{"compound": "Au/GaP(110) interface with an interlayer of 2 atomic layers of ZnS", "method": "PBEsol line-up and work functions (HSE06 valence edge cancels)", "pinning slope S": 0.23}
{"compound": "rock salt lithium chloride", "space_group": "Fm-3m", "method": "PET-MAD-S 1.6 (machine-learned potential)", "shear modulus (Hill average) [GPa]": 22.96, "Young's modulus (Hill average) [GPa]": 56.57, "elastic constant C11 [GPa]": 61.71, "elastic constant C12 [GPa]": 21.91, "elastic constant C44 [GPa]": 25.26, "Poisson's ratio (Hill average)": 0.232, "experiment": "shear modulus 20.04 GPa (rock salt, 300 K, Hill average of measured single-crystal constants, ultrasonic pulse), Young's modulus 47.97 GPa (NaCl structure, polycrystal, 298 K, Voigt-Reuss-Hill average of single-crystal constants, from single-crystal elastic constants), C11 49.3 GPa (at room temperature, on a single crystal), C12 22.8 GPa (single crystal, 300 K), C44 24.9 GPa (300 K), Poisson's ratio 0.248 (NaCl structure, polycrystal, 298 K, Voigt-Reuss-Hill average of single-crystal constants, from single-crystal elastic constants)"}
{"compound": "rhombohedral Rb3Cr4O12", "space_group": "R3", "method": "r2SCAN+U", "density [g/cm³]": 3.51, "energy above competing phases [meV/atom]": 64}
{"compound": "Ru2MnGe", "space_group": "P4/mmm", "method": "r²SCAN", "density [g/cm³]": 10.27, "energy above competing phases [meV/atom]": 49, "cohesive energy [eV/atom]": 5.23, "states at Fermi level [per eV per atom]": 0.38}
{"compound": "tetragonal Er2Ir3PtSi4", "space_group": "P-4m2", "method": "PBE", "bulk modulus [GPa]": 178}
{"compound": "CoO2", "space_group": "P-3m1", "method": "PBE", "volume [Å³/atom]": 12.0, "experiment": "CoO2 (Cm): volume 10.12 Å³/atom (diffraction)"}
{"compound": "Cs2Zn10P3Br13", "space_group": "Cm", "method": "HSE06", "calculated band gap [eV]": 3.27}
{"compound": "B2 MgAg", "space_group": "Pm-3m", "system": "+0.8% biaxial strain parallel to (110)", "method": "EAM (force field)", "energy relative to the unstrained cell [meV/atom]": 1.026, "mean in-plane stress, positive in tension [GPa]": 1.024}
{"compound": "MgIn2GeN4", "space_group": "I-4", "method": "PET-OMAD-S (machine-learned potential)", "shear modulus (Hill average) [GPa]": 64.83, "Young's modulus (Hill average) [GPa]": 168.7, "elastic constant C11 [GPa]": 190.6, "elastic constant C12 [GPa]": 118.2, "elastic constant C13 [GPa]": 114.4, "elastic constant C33 [GPa]": 194.2}
{"compound": "tetragonal TiAu4", "space_group": "I4/m", "method": "WC", "remark": "doubtful", "density of states within about 0.4 eV of the Fermi level [states/eV per atom]": 0.499}
{"compound": "hexagonal VNbS4", "space_group": "P-6m2", "system": "neutral S vacancy (next to 3 V), 24 atoms/cell", "method": "PBE+D3(BJ)", "mean outward shift of the defect site's first shell of neighbours [Å]": 0.213, "largest shift of a host atom [Å]": 0.609}
{"compound": "HfO2: polar orthorhombic HfO2 with 1 N, 1 Zr and 1 H added, and 1 Hf and 1 O removed, structure 19762b", "method": "r²SCAN", "energy from the start [eV]": -0.43}
{"compound": "NaYO2", "space_group": "R-3m", "system": "temperature: 300", "method": "Boltzmann equation in PET-MAD, on a structure that the potential relaxed and DFT didn't", "share of the lattice thermal conductivity that is tunnelling between modes at 300 K by the Boltzmann equation in a learned potential [%]": 3, "share of the heat-carrying phonons' scattering that is by four-phonon collisions at 300 K by the Boltzmann equation in a learned potential [%]": 14, "free path beyond which half of the heat is carried at 300 K by the Boltzmann equation in a learned potential [nm]": 13.2}
{"compound": "rhombohedral ordered Sc0.5Al0.5N", "space_group": "R3m", "system": "-1.6% [1-100] uniaxial strain", "method": "PBEsol", "volume [Å³/atom]": 12.2}
{"compound": "trigonal Cd3HgZn2Te6", "space_group": "P3m1", "system": "at 4.5 gigapascals", "method": "PBE", "hole mass (harmonic mean over directions) [m_e]": 0.172}
{"compound": "cubic PaUPt2", "space_group": "F-43m", "method": "r²SCAN", "volume [Å³/atom]": 19.0}
{"compound": "trigonal Na3Cu3P2", "space_group": "P-3m1", "method": "r²SCAN", "electronic permittivity": 8.28}
{"compound": "rhombohedral Mg2PI", "space_group": "R-3m", "method": "r²SCAN", "calculated band gap [eV]": 1.47}
{"compound": "hexagonal Mo5Ge3C", "space_group": "P6_3/mcm", "method": "r²SCAN", "formation energy [eV/atom]": -0.07}
{"compound": "tetragonal Sr2Sc6O3", "space_group": "I4/mmm", "method": "r²SCAN", "density [g/cm³]": 3.74, "energy above competing phases [meV/atom]": 453, "cohesive energy [eV/atom]": 4.60, "states at Fermi level [per eV per atom]": 0.81}
{"compound": "trigonal La2Pt4InPb", "space_group": "P-3m1", "method": "r²SCAN", "volume [Å³/atom]": 22.4}
{"compound": "CdNiF6", "space_group": "R-3", "method": "r2SCAN+U", "magnetic moment [μB/atom]": 0.00}
{"compound": "InN (indium mononitride)", "system": "-3% biaxial strain parallel to (0001)", "method": "PBEsol", "bulk modulus [GPa]": 159, "experiment": "unstrained InN (wurtzite, P63mc): bulk modulus 139 GPa (X-ray)"}
{"compound": "Na2CrF4", "space_group": "P21/c", "method": "r2SCAN+U+rVV10", "remark": "the magnetic order is undecided", "largest atomic moment [μB]": 3.09, "magnetisation [T]": 0.54, "lead of parallel spins over the best other order [meV per magnetic atom]": 1}
{"compound": "orthorhombic K2Cd2Te3", "space_group": "Imm2", "method": "r²SCAN", "calculated least direct gap [eV]": 1.26, "experiment": "K2Cd2Te3 (P21/c): band gap 1.93 eV (optical)"}
{"compound": "hexagonal LuSe (lutetium monoselenide)", "space_group": "P6_3mc", "method": "BLYP", "remark": "doubtful: it includes the strain energy of another functional's geometry", "formation energy [eV/atom]": -1.17}
{"compound": "hexagonal ZrBr3 (zirconium(III) bromide)", "space_group": "P6_3/mcm", "method": "r2SCAN+D4", "formation energy [eV/atom]": -1.60, "experiment": "formation enthalpy -636 kJ/mol (hexagonal, 298 K)"}
{"compound": "orthorhombic La2FeO5", "space_group": "Cmc2_1", "method": "r2SCAN+U", "volume [Å³/atom]": 12.7}
{"compound": "hexagonal LiPd", "space_group": "P-6m2", "method": "PET-OMat-S (machine-learned potential)", "lowest optical phonon at the zone centre (negative if imaginary) [cm⁻¹]": 175.7}
{"compound": "tetragonal SrAg2Ge2", "space_group": "I4/mmm", "system": "same cell size and shape as SrAg2Si2", "method": "LDA", "density of states within about 0.2 eV of the Fermi level [states/eV per atom]": 0.284}
{"compound": "tetragonal Cs2NaBiBr6", "space_group": "I4/m", "system": "temperature: 300, bands: hse06, carriers: holes, doping: 19", "method": "phonons at Γ and the response to a field (r2SCAN+rVV10)", "static permittivity, as AMSET was given it": 8.2, "polar phonon's effective energy [meV]": 16}
{"compound": "BiSbTe3", "system": "sheet", "method": "PBE", "ionization potential [eV]": 5.17}